{"compound": "Ho2Zn17", "space_group": "P6_3/mmc", "method": "r2SCAN", "plasma frequency [eV]": 4.06, "root-mean-square Fermi velocity [×10⁵ m/s]": 6.48, "ρ0 × λ [×10⁻¹⁶ Ω m²]": 20.9, "lowest free-carrier plasma energy [eV]": 3.98, "largest principal value of ωp [eV]": 4.20, "product of bulk resistivity and mean free path (ρ0λ) along the optimal axis [×10⁻¹⁶ Ω m²]": 19.7}
{"compound": "Fe3Ga2(PO4)4", "space_group": "P-1", "method": "r2SCAN+U", "theoretical minimum direct energy gap [eV]": 3.26, "theoretical band gap in the presence of spin-orbit coupling [eV]": 3.26}
{"compound": "TmAl2Ge2(01-12) slab", "space_group": "P-3m1", "method": "RPBE", "ΔE_ads of undissociated N2 at the RPBE level [eV]": -0.21}
{"compound": "MoO2", "space_group": "I4/m", "expt.": "MoO2 (P21/c): cohesive energy = 6 eV per atom (heat of atomization of crystalline solid); MoO2 (monoclinic, P21/c): density = 6.34 g/cm³", "method": "r2SCAN", "ρ_calc [g/cm³]": 5.67, "energy above the lowest-energy combination of other phases [meV per atom]": 97, "atomization energy per atom [eV/atom]": 5.78}
{"compound": "AgMnSe2", "space_group": "I-42d", "method": "BEEF-vdW", "remark": "not the ground state", "formation energy per atom [eV/atom]": -0.3}
{"compound": "scandium sesquisulfide (Sc2S3)", "space_group": "P-1", "system": "P atom occupying a S lattice site, site multiplicity 2, Wyckoff letter i, coordinates 0.01, 0.71, 0.88", "method": "r2SCAN with HSE06 band edges", "(+1/0) defect level above the top of the valence band [eV]": 0.47, "(+1/0) defect level below the bottom of the conduction band [eV]": 1.76, "(0/−1) defect level above the top of the valence band [eV]": 0.66, "(0/−1) defect level below the bottom of the conduction band [eV]": 1.57}
{"compound": "Au2InGaS4", "space_group": "I-4", "method": "MACE-MPA-0 (machine-learned potential)", "lowest zone-center optical phonon frequency (negative if imaginary) [cm⁻¹]": -29.34}
{"compound": "Co2NbMoS6", "space_group": "C2/m", "method": "r2SCAN+rVV10", "ρ_calc [g/cm³]": 5.07, "energy above the lowest-energy combination of other phases [meV per atom]": 28, "atomization energy per atom [eV/atom]": 5.00, "total density of states (TDOS) at EF [per eV per atom]": 0.20}
{"compound": "Nb3S5", "space_group": "P1", "method": "r2SCAN with spin–orbit coupling", "remark": "The undoped crystal's own electrons and holes change the coefficient by 10 μV/K or more up to 10²⁰ per cm³ at 300 K, up to 10²⁰ at 600 K and up to 10²¹ at 900 K, and the second set's often at heavier doping and lower temperature too. Those values hang on the overlap, and on giving electrons and holes the same relaxation time. r2SCAN can close a real gap. HSE06 gives these bands no gap", "intrinsic conductivity per unit relaxation time (σ/τ) at T = 300 K [×10¹⁸ per Ω m s]": 4.7, "intrinsic conductivity per unit relaxation time (σ/τ) at T = 600 K [×10¹⁸ per Ω m s]": 8.2, "intrinsic conductivity per unit relaxation time (σ/τ) at T = 900 K [×10¹⁸ per Ω m s]": 12}
{"compound": "lithium aluminium hydride (LiAlH4)", "space_group": "I4_1/a", "method": "r2SCAN+rVV10", "vibrational contribution to the free energy at 50 K [meV per atom]": 146, "vibrational contribution to the free energy at 100 K [meV per atom]": 145, "vibrational contribution to the free energy at 200 K [meV per atom]": 139, "vibrational contribution to the free energy at 298 K [meV per atom]": 130, "vibrational contribution to the free energy at 600 K [meV per atom]": 76, "vibrational contribution to the free energy at 1000 K [meV per atom]": -38}
{"compound": "CaSc7In8Te16", "space_group": "C2/m", "system": "interstitial H", "method": "r2SCAN+rVV10", "H binding energy (one added atom) [eV]": -1.16, "excess volume of the cell with one added H atom over the pristine cell [Å^3]": -13.2, "change in total magnetic moment of the cell on adding one H atom [Bohr magnetons]": 0.00}
{"compound": "Cu2HgSnSe3S", "space_group": "Cm", "system": "Sn-site vacancy, defect formation energy minimized over growth conditions", "method": "r2SCAN with HSE06 band edges", "remark": "further charges may be stable", "defect formation energy at mid-gap [eV]": 2.39}
{"compound": "Li3NiCoMnO6", "space_group": "C2", "method": "optB88-vdW", "mean atomic volume [Å³/atom]": 8}
{"compound": "K4NiP2", "space_group": "R-3m", "method": "r2SCAN", "remark": "not the ground state", "electron band mass [m₀]": 1.27}
{"compound": "BaPt3Ag2", "space_group": "P6/mmm", "method": "r2SCAN", "Ba 5d contribution to N(EF) in states per eV per Ba atom": 0.10, "Pt 5d contribution to N(EF) in states per eV per Pt atom": 0.34, "Ag 4d contribution to N(EF) in states per eV per Ag atom": 0.039}
{"compound": "Ruddlesden-Popper strontium orthotitanate", "space_group": "I4/mmm", "method": "r2SCAN", "thermal pressure coefficient along the a axis at 300 K [MPa/K]": 4.5, "∂Pb/∂T at constant strain at 300 K [MPa/K]": 4.5, "thermal pressure coefficient along the c axis at 300 K [MPa/K]": 4.5}
{"compound": "half-Heusler lithium zinc nitride", "expt.": "volume = 9.67 Å³/atom (diffraction)", "method": "PBEsol", "mean atomic volume [Å³/atom]": 10}
{"compound": "BaZrPt", "space_group": "P4/nmm", "method": "r2SCAN", "σ_abs/V for a small spherical nanoparticle in water at λ = 400–700 nm [μm²/μm³]": 19, "σ_abs/V for a small spherical nanoparticle in water at λ = 700–1350 nm [μm²/μm³]": 7.1}
{"compound": "HfMoO4", "space_group": "I4_1/amd", "method": "r2SCAN+U", "ΘCW [K]": 61}
{"compound": "Pd5B", "space_group": "P2_1/c", "method": "r2SCAN", "incompressibility [GPa]": 173}
{"compound": "Y4ZnTe3", "space_group": "Cmmm", "method": "r2SCAN+rVV10", "modulus of rigidity [GPa]": 34, "modulus of elasticity [GPa]": 86}
{"compound": "Tl3GeTe3", "space_group": "P-1", "method": "r2SCAN+rVV10 shifted to the HSE06 gap", "theoretical absorption onset energy minus bandgap [eV]": 0.32, "optical absorption edge at 10 μm⁻¹ (direct transitions only) [eV]": 1.70, "direct-transition absorption coefficient α(589 nm) [per μm]": 21, "ideal solar cell efficiency for a 0.5 μm thick absorber with direct absorption only [%]": 24.2}
{"compound": "TlHF2", "space_group": "P6_3/mmc", "method": "Hartree-Fock", "single-crystal elastic constant C33 [GPa]": 25.05, "single-crystal elastic constant C44 [GPa]": 1.92, "Voigt-Reuss-Hill Poisson ratio ν_VRH": 0.395, "longitudinal acoustic velocity (polycrystalline average) [km/s]": 2.089, "S-wave velocity of the polycrystalline material [km/s]": 0.871, "elastic Debye temperature θD [K]": 104.0}
{"compound": "amorphous Zr47Y28La18Hf7 oxide", "method": "r2SCAN with HSE06's shift", "remark": "a learned potential made the glass", "theoretical Tauc band gap [eV]": 5.266, "optical constant n at 633 nm": 2.088}
{"compound": "Y2ZnGa", "space_group": "P4/mmm", "method": "r2SCAN", "Vzz(Y) [×10²¹ V/m²]": -0.11, "quadrupole asymmetry parameter for yttrium": 0.33, "Vzz(Zn) [×10²¹ V/m²]": -0.92, "quadrupole asymmetry parameter for zinc": 0.00, "magnitude of CQ(Zn) [MHz]": 2.72, "Zn NQR frequency ν_NQR (highest line) [MHz]": 0.816}
{"compound": "CsTl2NpI8", "space_group": "P-1", "method": "r2SCAN+U", "plasma frequency [eV]": 1.91, "root-mean-square Fermi velocity [×10⁵ m/s]": 11.6, "ρ0 × λ [×10⁻¹⁶ Ω m²]": 155, "lowest free-carrier plasma energy [eV]": 0.03, "largest principal value of ωp [eV]": 3.31, "product of bulk resistivity and mean free path (ρ0λ) along the optimal axis [×10⁻¹⁶ Ω m²]": 51.9}
{"compound": "ordered Mg0.75Zn0.25O", "space_group": "Pmmm", "method": "HSE06+BSE", "RI at 589 nm (incl. excitons)": 1.912}
{"compound": "Y4RuCu", "space_group": "C2/c", "method": "r2SCAN", "number of electrons in occupied 4d states per Y atom": 2.0, "occupied Y 4d band center relative to the Fermi level [eV]": -1.62, "number of electrons in occupied 4d states per Ru atom": 7.5, "occupied Ru 4d band center relative to the Fermi level [eV]": -2.25, "number of electrons in occupied 3d states per Cu atom": 9.7, "occupied Cu 3d band center relative to the Fermi level [eV]": -3.14}
{"compound": "niobium tin carbide MAX phase", "space_group": "P6_3/mmc", "method": "r2SCAN", "percentage change in lattice constant a for a volume change of 1%": 0.37, "percent change in lattice parameter c per 1% change in volume": 0.27}
{"compound": "h-boron nitride", "space_group": "P6_3/mmc", "system": "uniaxial strain ε = -0.75% along [1-100]", "method": "r2SCAN+rVV10", "total energy per atom referenced to zero strain [meV per atom]": 1.383, "longitudinal stress in uniaxial tension (+) or compression (−) [GPa]": -6.711}
{"compound": "Y2MgSe4 spinel", "method": "r2SCAN with spin–orbit coupling", "intrinsic conductivity per unit relaxation time (σ/τ) at T = 900 K [×10¹⁸ per Ω m s]": 0.00017}
{"compound": "SnSiO3", "space_group": "R-3", "method": "HSE06+D3", "mean atomic volume [Å³/atom]": 13}